Within BEEF-vdW, SrPt2Au3 [P6/mmm] is found to have a density of states within about 0.2 eV of the Fermi energy of 0.350 states/eV per atom, a Hill shear modulus of 37.59 GPa, a Young's modulus E in the Hill approximation of 100.2 GPa, an elastic constant C11 of 133.3 GPa, an elastic constant C12 of 72.23 GPa and an elastic constant C13 of 75.89 GPa.

Ba1 Mg1 Se2 [Cmcm, #63] was studied in r²SCAN+rVV10 shifted to the HSE06 gap, where its RI (long-wavelength limit) equals 2.21, its high-frequency relative permittivity equals 4.88, its index of refraction n for 589 nm light equals 2.31, its optical birefringence (λ → ∞) equals 0.042, its optical birefringence at 589 nm equals 0.040 and its reciprocal dispersive power equals 16.

Within r2SCAN meta-GGA, Ag3F8 [P21/c] is found to have an average net Bader charge per Ag atom of 1.49 e and an average net Bader charge per F atom of -0.56 e.

Ga3 Nb5 [I4/mcm, #140] was studied in PET-OMATPES (a learned potential that was trained on r²SCAN), at its own relaxed structure and not DFT's, where its formation enthalpy equals -0.41 eV/atom. Experiment gives Ga3 Nb5 (I4/mcm) a formation enthalpy of -212 kJ/mol (powder, high-temperature direct synthesis calorimetry).

Within r²SCAN+rVV10, an I10 La6 Os1(010) slab [P-1, #2] (outermost layer I, subsurface I and LaI, from the bulk band edges) is found to have a surface ionization potential (IP) of 4.07 eV.

Within r2SCAN meta-GGA, Al1 Cr1 Fe1 [I4mm, #107] is found to have a CIELAB lightness L* of 79, an a* (CIELAB colour) of -1, a CIELAB b* of 3 and a CIELAB chroma C* of 3.

Within r²SCAN+rVV10, Dy3 Rb3 S8 U1 [R-3m, #166] is found to have an effective mass of conduction electrons within the a–b plane of 3.2 m_e.

I1 Sc1 Te1 [Pmmn, #59] was studied in r²SCAN+rVV10, where its electron affinity (EA) of a single layer equals 4.40 eV, its overall nucleus-to-nucleus thickness of the 2D sheet equals 6.33 Å, its bulk interlayer spacing equals 8.49 Å and its distance of closest approach between atoms of different layers equals 4.19 Å.